The first ionization potential of nitrogen is 1402 kJ/mol.

The first ionization potential of the oxygen atom is 1314 kJ/mol.

The first ionization potential of fluorine is 1681 kJ/mol.

Neon's first ionization potential is 2081 kJ/mol.

Tables give the first ionization potential of sodium as 496 kJ/mol.

In the gas phase, magnesium has a first ionization potential of 738 kJ/mol as a free atom.